rock-salt NaF (Fm-3m): theory against experiment

Shear modulus. Calculations give 37 GPa with r2SCAN0, 29.5 GPa with DFT-PBE, 37.3 GPa with r2SCAN+D3, 32.6 GPa with hybrid DFT (HSE06), 35.5 GPa with DFT (r2SCAN), 32.8 GPa with PBE+D3, 32.7 GPa with B3LYP, 31.7 GPa with BEEF-vdW, 37.08 GPa with DFT (LDA), 25.6 GPa with RPBE, 36 GPa with r2SCAN+D4, 31.99 GPa with DFT-PBEsol, 34.13 GPa with PET-MAD-S 1.6 (machine-learned potential) and 33.6 GPa with MS2. Experiment gives 31.16 GPa (NaCl structure, polycrystal, 298 K, Voigt-Reuss-Hill average of single-crystal constants, from single-crystal elastic constants) and 31.4 GPa (298 K, ultrasonic pulse superposition).

Melting point. Calculations give 1266 K with PET-MAD corrected by r2SCAN, by thermodynamic integration and 1280 K with DFT (r2SCAN). Measurements give 996 °C, or 1269 K (villiaumite).

Longitudinal speed of sound. Calculations give 5.726 km/s with DFT-PBEsol, 5.54 km/s with AM05, 6.068 km/s with DFT (LDA), 5.875 km/s with PET-MAD-S 1.6 (machine-learned potential), 5.95 km/s with DFT (r2SCAN), 5.89 km/s with SCAN, 5.84 km/s with optB88-vdW, 5.93 km/s with OFR2, 5.87 km/s with vdW-DF2, 5.623 km/s with DFT-PBE, 5.35 km/s with revPBE, 5.82 km/s with vdW-DF3-opt2, 5.8 km/s with MS2 and 5.744 km/s with PBE+D3(BJ). Experiment gives 5.666 km/s (isotropic speed) and 5.66 km/s (cubic, single crystal, 298 K).